First-principles data

With DFT-r2SCAN, we obtain for SmCdTl in P6_3/mmc (remark: 4f levels left out) a calculated band gap of 0.0 eV. With DFT-HSE06, we obtain for hexagonal Y2O2S in P-3m1 a calculated band gap of 4.2 eV. Experiment gives it a band gap of 4.6 eV.